Computed values

| compound | space group | functional | remark | result | measured |
|---|---|---|---|---|---|
| ferroelectric perovskite CdTiO3 | Pna21, #33 | DFT (r2SCAN) | without LO-TO splitting | top zone-centre optical mode 785 cm-1 | CdTiO3 (R-3): highest zone-centre phonon 694 cm⁻¹ (powder, Raman spectroscopy) |
| ThNiC | P42/mmc | DFT (r2SCAN) | - | formation energy from the elements -0.39 eV/atom | - |